When the wurtzite MgTe (10-10) surface (4.0 Å film) is calculated with r2SCAN+D3(BJ), the theoretical smallest direct gap is 3.433 eV. Experiment gives bulk MgTe (β, wurtzite, P63mc) a band gap of 3.49 eV (direct). We ran r2SCAN meta-GGA on huntite-type LuAl3(BO3)4 and found that its electronic permittivity by r2SCAN is 3.08. When Ba2Zn3Bi4 in P4mm is calculated with r2SCAN+rVV10, for the best-conducting or the mean polarisation, the energy of the lowest plasmon for the best-conducting or the mean polarisation is 11.09 eV. We ran DFT-LDA on α-BeSO4 (+2.4% biaxial strain in the (001) plane) and found that its energy relative to the unstrained cell is 0.953 meV/atom and its mean in-plane stress, positive in tension is 1.016 GPa. We ran VASP (PBEsol with hybrid band edges) on gallium-doped silicon grown at 1200 °C with a dopant concentration of 10^19.35 cm⁻³ and found that its log10 of the holes per cm³ is 19.35, its log10 of the solubility per cm³ is 20.04 and its supersaturation is -0.352 eV. We ran r2SCAN meta-GGA on CsRbLiBiO4 in Cmc2_1 and found that its net magnetic moment is 0.00 μB/atom. We ran HSE06 hybrid DFT on K2SeBr6 in P4/mnc and found that its theoretical band gap is 2.47 eV. We ran r2SCAN+D4 on N2O3 in P2_1/m and found that its density is 1.73 g/cm³ and its energy above competing phases is 179 meV/atom. As measured, N2O3 (solid) has a density of 1.694 g/cm³ (158 K). We ran PBEsol with the coupling to phonons on Zr2ReAg in P4/mmm and found that its Sommerfeld coefficient γ is 16.45 mJ/(mol K²). When MnGeO4 in I4_1md is calculated with r2SCAN meta-GGA, the formation energy is -1.91 eV/atom. When ScSbO4 in Cmmm is calculated with HSE06 hybrid DFT, the theoretical least direct gap is 3.54 eV and the density is 5.41 g/cm³. We ran r2SCAN meta-GGA on HgZrV2O8 in I-4 and found that its density is 6.37 g/cm³, its energy above competing phases is 32 meV/atom and its cohesive energy is 5.63 eV/atom. We ran EAM (force field) on fcc Al (at 6 GPa) and found that its volume is 15.5 Å³/atom. Experimentally, Al (Fm-3m) at ambient pressure has a volume of 16.41 Å³/atom (diffraction). We ran PBEsol+DMFT at 600 K on CaMoO3 in Imma (double counting: following, kelvin: 600) and found that its magnetic ions' share of the states at the poorer edge of the gap by DMFT, taken as 0 if there is no gap or a wide band sets it is 0.0 %. We ran DFT-LDA on NaLi7Se4 in P-43m and found that its hole mass (harmonic mean over directions) is 0.596 m_e and its energy of mixing from Li2Se and Na2Se in the Fm-3m structure is 26.24 meV/atom. We ran r2SCAN meta-GGA on Ba2HgWO6 in I4/m and found that its formation energy is -2.40 eV/atom. We ran r2SCAN meta-GGA on ScNbFeB2 in Cmmm and found that its density is 6.14 g/cm³, its energy above competing phases is 156 meV/atom, its cohesive energy is 6.01 eV/atom and its states at Fermi level is 0.37 per eV per atom. When NbSiC2 in P-4m2 is calculated with r2SCAN meta-GGA, the formation energy is -0.03 eV/atom. We ran our DFT code (r2SCAN) on Ga2O3 grown in a hydrogen ambient (10^0 bar, 950 °C, anion share 0.5) with Mg at a doping level of 10^18 cm⁻³ and given a post-growth anneal at 950 °C (remark: hydrogen from H2 or its compound with the anion, whichever gives it the lower chemical potential) and found that its acceptor level is 0.385 eV. We ran DFT (PBEsol) on cubic Mg2Si and found that its longitudinal speed of sound in a polycrystal is 7.665 km/s, its transverse speed of sound in a polycrystal is 4.795 km/s and its elastic Debye temperature is 569.2 K. When Mg2Si (Fm-3m) is measured, the Debye temperature is 398 K. We ran r2SCAN+rVV10 on NaW2O2Br6 in Immm and found that its density is 5.90 g/cm³, its cohesive energy is 4.23 eV/atom and its states at Fermi level is 0.16 per eV per atom. We ran HSE06 hybrid DFT on LiCaTeI in P4/mmm and found that its theoretical least direct gap is 2.99 eV. When Li–O in 4 nm of Ga24In12N36 is calculated with HSE06 multiphonon and radiative capture coefficients in Shockley-Read-Hall statistics, the log10 of the SRH lifetime is -6.90 s. When Ca2Pt2Al in C2/c (wavelength: 633, thickness: 10) is calculated with DFT (PBEsol), the least plasma energy over polarisations is 1.98 eV, the reflectance at 633 nm is 57 %, the plasmonic quality −ε1/ε2 at 633 nm is 0.09, the lightness L* is 79, the redness a* is -2 and the yellowness b* is 8.